DFT results

[PBEsol] ScIrCoGa (F-43m): volume per atom = 13.9 Å³ per atom
[PBEsol] KCuO (I4/mmm): volume per atom = 19.3 Å³ per atom; vs measured: volume 19.82 Å³/atom (diffraction)
[r2SCAN] Hf (R-3m): density of states at the Fermi level with spin-orbit coupling = 0.87 per eV per atom, cohesive energy including spin-orbit coupling = 5.99 eV/atom; vs measured: Hf (P63/mmc): cohesive energy 619 kJ/mol (atomisation enthalpy)
[PBEsol+DMFT] 2H-BaNiO3 (P63/mmc), Pd substituting for Ni, 1 in 6: largest paramagnetic-state d-shell local moment at long times = 0.048 μ_B, largest equal-time local magnetic moment of any d shell = 1.183 μ_B
[r2SCAN+rVV10] Cs2PtI2Cl4 (I4/mmm): volume per atom = 31.9 Å³ per atom
[r2SCAN+U] double perovskite La2CoRuO6: elastic stiffness constant C46 = -4.1 GPa
[r2SCAN] Hg3AsS4Br (P63mc): pressure coefficient of the highest-frequency mode = 2.4 cm-1/GPa, mode Grüneisen parameter of the highest-frequency phonon = 0.13, minimum phonon Gruneisen parameter with a low-frequency cutoff of 50 cm-1 = 0.12, bulk modulus (K) = 21 GPa
[TM] ruthenium iridium germanide RuIr2Ge (Fm-3m) (remark: doubtful): volume per atom = 14.4 Å³ per atom
[r2SCAN] Sr3Mg2In4 (C2/m) (remark: metallic, and in good metals electrons carry most of the heat): B/G ratio = 1.52, speed of longitudinal sound waves = 3.62 km s⁻¹, transverse speed of sound = 2.15 km s⁻¹, average speed of sound = 2.38 km s⁻¹, Debye temperature T_D = 225 K, κ_ph,min = 0.45 W/m·K
[r2SCAN] Y3S2 (R-3m): intraband plasma frequency = 2.84 eV, √⟨v_F²⟩ = 4.80 ×10⁵ m/s, ρ_0 × λ = 31.3 ×10⁻¹⁶ Ω m², plasma frequency along the direction where it is lowest = 2.82 eV, highest plasma frequency ω_p in any direction = 2.90 eV, ρ_0λ along the best axis = 29.4 ×10⁻¹⁶ Ω m²
[r2SCAN] SiSn (P-3m1), ε_[11-20] = -2%, uniaxial: energy difference ΔE with respect to the unstrained lattice = 3.921 meV per atom, uniaxial tensile stress (negative in compression) = -2.328 GPa
[r2SCAN] SrPtSb (P-6m2), Sr 3d core level, reference: strontium, in space group 225: core-electron binding energy (CEBE) measured from the Fermi level = 133.10 eV, core-level ΔE_b = -1.10 eV, core-level shift excluding final-state screening = -1.56 eV, core-level shift due to final-state effects = 0.46 eV
[r2SCAN+DMFT at 600 K, paramagnetic] BaLaNb2O7 (Imma), double counting: following, bands: r2scan, kelvin: 600: energy gap from paramagnetic DMFT = 0.0 eV, DMFT long-time local moment along one axis in the paramagnetic state, maximum over sites = 0.71 μ_B, largest equal-time local moment along one axis in DMFT = 1.47 μ_B
[r2SCAN] yttrium copper tungsten oxide YCuW2O8 (P2/c), temperature: 300 K: lattice thermal conductivity = 1.6 W/m·K, lattice contribution to thermal conductivity in the isotopically pure limit = 1.6 W/m·K, κ_ph with boundary scattering for 100 nm grains = 1.4 W/m·K, thermal diffusivity of the lattice = 0.61 mm²/s, isochoric volumetric heat capacity = 2.58 MJ/(m³ K), heat-capacity-weighted relative anharmonic linewidth (% of phonon frequency) = 4.6
[r2SCAN] Eu(OH)2·H2O (P21/m): orbital-resolved DOS at E_F for Eu 5d (eV⁻¹ per Eu atom) = 0.004, orbital-resolved DOS at E_F for Eu 4f (eV⁻¹ per Eu atom) = 0.83, orbital-resolved DOS at E_F for O 2p (eV⁻¹ per O atom) = 0.002, orbital-resolved DOS at E_F for H 1s (eV⁻¹ per H atom) = 0.00
[r2SCAN+rVV10] In2Te2Se (Cc), temperature: 600 K: lattice thermal conductivity κ_L of an individual 100 nm crystallite along the a axis = 0.74 W/m·K, grain-interior phonon thermal conductivity parallel to b at 100 nm grain size = 0.53 W/m·K, grain-interior phonon thermal conductivity parallel to c at 100 nm grain size = 0.75 W/m·K